Simulation summary

CaNd3Te4 (0 0 1) in No. 139
functional: DFT (r2SCAN)
E_surf: 0.4 J m-2

P4/nmm Ba2OTe(001) on Fd-3m Si(100), fit 3
functional: r²SCAN+rVV10
work per unit area to separate the interface into two free surfaces: 0.558 J m-2
smallest cross-interface atomic separation: 2.64 angstrom
dipole-induced potential shift at the interface: -2.10 eV

BiAuS2 in No. 13
functional: r²SCAN+rVV10
Au–S nearest-neighbor distance: 2.28 angstrom
Bi–S nearest-neighbor distance: 2.66 angstrom

RhPd14Zn in No. 38
functional: DFT (r2SCAN)
net spin moment: 0.4 Bohr magnetons per atom

strontium dioxide in No. 71
functional: RPA@r²SCAN
ΔE (vs. C2/c phase): 8.28 meV atom⁻¹

Sr2TlInCl6 in R3
functional: DFT (r2SCAN)
low-frequency dielectric constant: 14

Tl2CaO2 in No. 166
functional: r²SCAN+rVV10 shifted to the HSE06 gap
long-wavelength refractive index: 2.61
ε∞: 6.83
n at 589 nm: 2.93
optical anisotropy Δn in the long-wavelength limit: 0.114
Δn(589 nm): 0.193
direct absorption onset at α = 1 μm⁻¹: 2.44 eV

YWO4 in C2/c
functional: DFT-PBEsol
electronic density of states near the Fermi level (within about 0.4 eV): 0.458 states/eV per atom

Mg2V2O7 in C2/c
functional: DFT (r2SCAN)
V/N: 13 Å³/atom
measured: Mg2V2O7 (P-1): volume = 12.13 Å³/atom (diffraction)

AlGaAs2 with an a-Al2Hf2O7 overlayer
functional: r²SCAN with hybrid band edges
remark: a learned potential made the glass; this method failed its lab check
CBO (Al2Hf2O7 relative to AlGaAs2): 1.579 eV
VBO (barrier for holes): 3.327 eV

CePuBr6 in No. 12
functional: hybrid DFT (HSE06)
theoretical monolayer band gap: 3.43 eV

H3CdSI3 in P1, sheet, 1 layer
functional: HISS
electron band mass: 0.41 m₀